## ordered Nb0.5Ta0.5W in Cmm2, orthorhombic
PET-OMat-S (machine-learned potential) results
modulus of rigidity (Hill average): 71.05 GPa
Young's modulus E in the Hill approximation: 193.2 GPa
polycrystalline Poisson's ratio ν (Hill average): 0.359
vL (polycrystal): 4.564 km/s
vt (polycrystal): 2.138 km/s
Debye temperature from elastic wave velocities: 277.9 K

## ordered Sr0.25Ca0.75O in Pm-3m, cubic
PBEsol results
modulus of rigidity (Hill average): 73.01 GPa
Young's modulus E in the Hill approximation: 179.0 GPa
largest normal-mode wavenumber at the simulation cell's Brillouin-zone center: 398.6 cm^-1
excess enthalpy over a mechanical mixture of Fm-3m SrO and Fm-3m CaO: 41.81 meV per atom
polycrystalline Poisson's ratio ν (Hill average): 0.226
vL (polycrystal): 7.287 km/s

## T2-MgAl2C2 in P-3m1, +2% uniaxial strain along [11-20]
PBEsol results
modulus of rigidity (Hill average): 92.44 GPa
Young's modulus E in the Hill approximation: 224.9 GPa
total energy per atom referenced to zero strain: 3.373 meV per atom
applied uniaxial stress (σ > 0 for tension): 4.840 GPa
polycrystalline Poisson's ratio ν (Hill average): 0.216

## Sc3AgN in Pm-3m, cubic
PET-MAD-S 1.6 (machine-learned potential) results
modulus of rigidity (Hill average): 68.74 GPa
Young's modulus E in the Hill approximation: 173.0 GPa
elastic modulus C11: 204.4 GPa
elastic modulus C12: 76.93 GPa
elastic modulus C44: 72.28 GPa
polycrystalline Poisson's ratio ν (Hill average): 0.259

## CsCl-type nickel monoaluminide, at 2.5 GPa
PET-OMAD-S (machine-learned potential) results
modulus of rigidity (Hill average): 65.26 GPa
Young's modulus E in the Hill approximation: 173.2 GPa
elastic modulus C11: 201.2 GPa
elastic modulus C12: 149.9 GPa
elastic modulus C44: 119.7 GPa
polycrystalline Poisson's ratio ν (Hill average): 0.327
measured: NiAl (B2, Pm-3m) at ambient pressure: shear modulus = 71.5 GPa (298 K), Young's modulus = 188 GPa (polycrystal, 298 K, stoichiometric), C44 = 112 GPa (single crystal, 298 K); NiAl (Pm-3m) at ambient pressure: C11 = 204.6 GPa (single crystal), C12 = 135.4 GPa (single crystal), Poisson's ratio = 0.307

## CdSc2Se4 in I-4, tetragonal
PBEsol results
modulus of rigidity (Hill average): 7.99 GPa
Young's modulus E in the Hill approximation: 21.42 GPa
elastic modulus C11: 28.11 GPa
elastic modulus C12: 18.79 GPa
elastic modulus C13: 19.57 GPa

## ScAg2Al in Fm-3m
PET-OMAD-S (machine-learned potential) results
modulus of rigidity (Hill average): 29.19 GPa
Young's modulus E in the Hill approximation: 79.59 GPa
elastic modulus C11: 112.9 GPa
elastic modulus C12: 89.22 GPa
elastic modulus C44: 52.49 GPa
polycrystalline Poisson's ratio ν (Hill average): 0.363

## Mg2Hg2S3Se in R3m, rhombohedral
MACE-MPA-0 (machine-learned potential) results
modulus of rigidity (Hill average): 16.49 GPa
Young's modulus E in the Hill approximation: 44.57 GPa
elastic modulus C11: 79.92 GPa
elastic modulus C12: 39.53 GPa
elastic modulus C13: 32.27 GPa
elastic modulus C33: 82.16 GPa

## CdSnF6 in R-3, rhombohedral
PBEsol results
modulus of rigidity (Hill average): 14.66 GPa
Young's modulus E in the Hill approximation: 32.95 GPa
elastic modulus C11: 28.92 GPa
elastic modulus C12: -4.89 GPa
elastic modulus C13: 16.29 GPa

## silver aluminum sulfide in P3m1, trigonal, [0001] axis strained uniaxially by -0.75%
PBEsol results
modulus of rigidity (Hill average): 34.12 GPa
Young's modulus E in the Hill approximation: 90.86 GPa
elastic modulus C11: 134.1 GPa
elastic modulus C12: 53.99 GPa
elastic modulus C13: 62.11 GPa

## Ti2ZrC3 in I4/mmm, tetragonal
PET-OMAD-S (machine-learned potential) results
modulus of rigidity (Hill average): 156.8 GPa
Young's modulus E in the Hill approximation: 385.1 GPa
elastic modulus C11: 439.1 GPa
elastic modulus C12: 169.9 GPa
elastic modulus C13: 96.05 GPa
elastic modulus C33: 523.5 GPa

## rutile zinc fluoride in P42/mnm, tetragonal
PBEsol results
modulus of rigidity (Hill average): 35.62 GPa
Young's modulus E in the Hill approximation: 96.62 GPa
elastic modulus C11: 126.5 GPa
elastic modulus C12: 98.45 GPa
elastic modulus C13: 94.28 GPa
elastic modulus C33: 198.7 GPa
measured: shear modulus = 39.4 GPa, C11 = 125.5 GPa, C12 = 91.8 GPa, C13 = 83 GPa, C33 = 192.2 GPa

## K4IBr3 in Pm-3m
PBEsol results
modulus of rigidity (Hill average): 7.42 GPa
Young's modulus E in the Hill approximation: 18.97 GPa
largest normal-mode wavenumber at the simulation cell's Brillouin-zone center: 146.3 cm^-1
excess enthalpy over a mechanical mixture of Fm-3m KI and Fm-3m KBr: 14.42 meV per atom
polycrystalline Poisson's ratio ν (Hill average): 0.278
vL (polycrystal): 2.888 km/s

## zincblende aluminum phosphide, +3.6% shear deformation between [110] and [001]
PBEsol results
modulus of rigidity (Hill average): 46.01 GPa
Young's modulus E in the Hill approximation: 117.2 GPa
total energy per atom referenced to zero strain: 4.974 meV per atom
τ_shear: 2.165 GPa
polycrystalline Poisson's ratio ν (Hill average): 0.274

## zinc-blende ZnSe in F-43m
PBEsol results
modulus of rigidity (Hill average): 28.72 GPa
Young's modulus E in the Hill approximation: 75.23 GPa
elastic modulus C11: 89.61 GPa
elastic modulus C12: 54.05 GPa
elastic modulus C44: 39.61 GPa
measured: shear modulus = 29.1 GPa, Young's modulus = 67 GPa (zincblende), C11 = 80.96 GPa (single crystal), C12 = 48.8 GPa (298 K), C44 = 40.6 GPa (zinc blende)

## SrZnPF in P4/nmm, tetragonal
PBEsol results
modulus of rigidity (Hill average): 37.99 GPa
Young's modulus E in the Hill approximation: 95.54 GPa
elastic modulus C11: 144.3 GPa
elastic modulus C12: 27.22 GPa
elastic modulus C13: 40.70 GPa

## Heusler HfPd2Al in Fm-3m, cubic, at 16 GPa
PET-OMAD-S (machine-learned potential) results
modulus of rigidity (Hill average): 37.75 GPa
Young's modulus E in the Hill approximation: 107.4 GPa
elastic modulus C11: 261.8 GPa
elastic modulus C12: 214.7 GPa
elastic modulus C44: 51.85 GPa
polycrystalline Poisson's ratio ν (Hill average): 0.422

## CaMg2N2 in P-3m1
PET-OMAD-S (machine-learned potential) results
modulus of rigidity (Hill average): 77.75 GPa
Young's modulus E in the Hill approximation: 188.5 GPa
elastic modulus C11: 225.5 GPa
elastic modulus C12: 69.19 GPa
elastic modulus C13: 58.19 GPa
elastic modulus C33: 170.2 GPa

## osmium ditelluride in Pa-3, cubic
PBEsol results
modulus of rigidity (Hill average): 95.79 GPa
Young's modulus E in the Hill approximation: 236.6 GPa
elastic modulus C11: 308.2 GPa
elastic modulus C12: 68.83 GPa
elastic modulus C44: 82.48 GPa
polycrystalline Poisson's ratio ν (Hill average): 0.235

## zincblende zinc telluride, at 1.5 GPa
PBEsol results
modulus of rigidity (Hill average): 24.62 GPa
Young's modulus E in the Hill approximation: 64.68 GPa
elastic modulus C11: 78.57 GPa
elastic modulus C12: 47.29 GPa
elastic modulus C44: 33.38 GPa
measured: ZnTe (B3, F-43m) at ambient pressure: C11 = 71.1 GPa (single crystal, 295 K); ZnTe (F-43m) at ambient pressure: shear modulus = 23.5 GPa, Young's modulus = 60 GPa (polycrystal, 298 K); ZnTe (cubic, F-43m) at ambient pressure: C44 = 31.15 GPa (single crystal, 298 K, constant E); ZnTe (zincblende, F-43m) at ambient pressure: C12 = 40.8 GPa (298 K)

## Al2CGe in P63/mmc, hexagonal
PBEsol results
modulus of rigidity (Hill average): 74.39 GPa
Young's modulus E in the Hill approximation: 186.3 GPa
elastic modulus C11: 283.9 GPa
elastic modulus C12: 91.22 GPa
elastic modulus C13: 18.01 GPa
elastic modulus C33: 308.9 GPa

## zincblende aluminum arsenide in F-43m, cubic, [111] axis strained uniaxially by +2.25%
PBEsol results
modulus of rigidity (Hill average): 39.38 GPa
Young's modulus E in the Hill approximation: 99.05 GPa
total energy per atom referenced to zero strain: 4.419 meV per atom
applied uniaxial stress (σ > 0 for tension): 2.774 GPa
polycrystalline Poisson's ratio ν (Hill average): 0.258
measured: unstrained AlAs (F-43m): shear modulus = 42.4 GPa, Young's modulus = 116 GPa, Poisson's ratio = 0.27

## ordered Mg0.5Zn0.5Se in P3m1, trigonal
PET-MAD-S 1.6 (machine-learned potential) results
modulus of rigidity (Hill average): 21.58 GPa
Young's modulus E in the Hill approximation: 56.98 GPa
elastic modulus C11: 83.25 GPa
elastic modulus C12: 38.99 GPa
elastic modulus C13: 33.30 GPa
elastic modulus C33: 97.32 GPa

## rocksalt zinc oxide in Fm-3m, cubic
PBEsol results
modulus of rigidity (Hill average): 69.88 GPa
Young's modulus E in the Hill approximation: 186.7 GPa
elastic modulus C11: 259.6 GPa
elastic modulus C12: 154.4 GPa
elastic modulus C44: 84.50 GPa
measured: ZnO (P63mc): shear modulus = 45.6 GPa (polycrystal, 298 K, density 5700 kg/m3, read from graph), Young's modulus = 116 GPa (ceramic, 298 K, 1.8% porosity)

## K2NiF4-type barium orthostannate
PET-OMAD-S (machine-learned potential) results
modulus of rigidity (Hill average): 51.99 GPa
Young's modulus E in the Hill approximation: 133.7 GPa
elastic modulus C11: 187.4 GPa
elastic modulus C12: 49.90 GPa
elastic modulus C13: 67.33 GPa
elastic modulus C33: 193.5 GPa

## BeZnSe2 in R3m
PBEsol results
modulus of rigidity (Hill average): 37.31 GPa
Young's modulus E in the Hill approximation: 95.31 GPa
elastic modulus C11: 123.9 GPa
elastic modulus C12: 44.99 GPa
elastic modulus C13: 39.72 GPa

## defect chalcopyrite CdGa2S4 in I-4, at 6 GPa
PET-OMAD-S (machine-learned potential) results
modulus of rigidity (Hill average): 25.24 GPa
Young's modulus E in the Hill approximation: 67.22 GPa
elastic modulus C11: 86.55 GPa
elastic modulus C12: 48.06 GPa
elastic modulus C13: 61.30 GPa
elastic modulus C33: 86.56 GPa

## antifluorite Rb2S in Fm-3m
PET-OMAD-S (machine-learned potential) results
modulus of rigidity (Hill average): 7.35 GPa
Young's modulus E in the Hill approximation: 19.56 GPa
elastic modulus C11: 31.74 GPa
elastic modulus C12: 13.08 GPa
elastic modulus C44: 6.26 GPa
polycrystalline Poisson's ratio ν (Hill average): 0.331

## zinc-blende GaAs in F-43m
PBEsol results
modulus of rigidity (Hill average): 43.06 GPa
Young's modulus E in the Hill approximation: 107.0 GPa
elastic modulus C11: 109.3 GPa
elastic modulus C12: 49.22 GPa
elastic modulus C44: 54.82 GPa
measured: shear modulus = 46.6 GPa, Young's modulus = 117 GPa, C11 = 119 GPa (300 K), C12 = 53.8 GPa (zincblende, 300 K, recommended value), C44 = 59.4 GPa (zincblende, single crystal, pure)

## TiSi2C3 in P3m1, trigonal
PET-OMat-S (machine-learned potential) results
modulus of rigidity (Hill average): 84.55 GPa
Young's modulus E in the Hill approximation: 219.9 GPa
elastic modulus C11: 364.1 GPa
elastic modulus C12: 101.7 GPa
elastic modulus C13: 79.83 GPa
elastic modulus C33: 400.7 GPa

## rocksalt potassium bromide in Fm-3m, cubic
PBEsol results
modulus of rigidity (Hill average): 8.15 GPa
Young's modulus E in the Hill approximation: 20.81 GPa
elastic modulus C11: 36.91 GPa
elastic modulus C12: 4.80 GPa
elastic modulus C44: 4.99 GPa
polycrystalline Poisson's ratio ν (Hill average): 0.276
measured: shear modulus = 7.9 GPa (298 K, Hill average of single-crystal elastic constants, ultrasonic), Young's modulus = 27 GPa, C11 = 34.6 GPa (rock-salt, single crystal, 293 K), C12 = 5.81 GPa (300 K), C44 = 5 GPa (NaCl type, single crystal), Poisson's ratio = 0.283 (rock salt, 298 K, Hill average of single-crystal constants, ultrasonic pulse)

## B2PSb in R3m, rhombohedral, (0001) in-plane biaxial strain of +3%
PBEsol results
modulus of rigidity (Hill average): 100.0 GPa
Young's modulus E in the Hill approximation: 227.0 GPa
elastic modulus C11: 227.5 GPa
elastic modulus C12: 33.16 GPa
elastic modulus C13: 31.23 GPa